formula	space group	case	theory	remark	result	experiment
LaScSe₃	Pnma	-	r2SCAN+SOC	doubtful: it includes the strain energy of another functional's geometry	formation energy -2.2 eV atom⁻¹	-
pyrochlore Lu2V2O7	Fd-3m	-	HSE06	-	highest V on-site moment magnitude within atom-centered spheres 0.82 Bohr magnetons	ordered moment = 0.97 μB (powder, for V, 5 K, SQUID saturation moment per V)
La8GeTe4S3	R-3m	-	r2SCAN+rVV10	-	Fermi-level DOS projected onto La 5d orbitals (per eV per La atom) 0.69; Fermi-level DOS projected onto La 4f orbitals (per eV per La atom) 0.13; Fermi-level DOS projected onto Ge 4s orbitals (per eV per Ge atom) 0.004; Fermi-level DOS projected onto Ge 4p orbitals (per eV per Ge atom) 0.14; Fermi-level DOS projected onto Te 5s orbitals (per eV per Te atom) 0.003; Fermi-level DOS projected onto Te 5p orbitals (per eV per Te atom) 0.078	-
zircon-type hafnium silicate	-	diffusion of interstitial sulfur, doubly positive	HSE06	-	E_mig along [0 0 1] 1.73 eV	-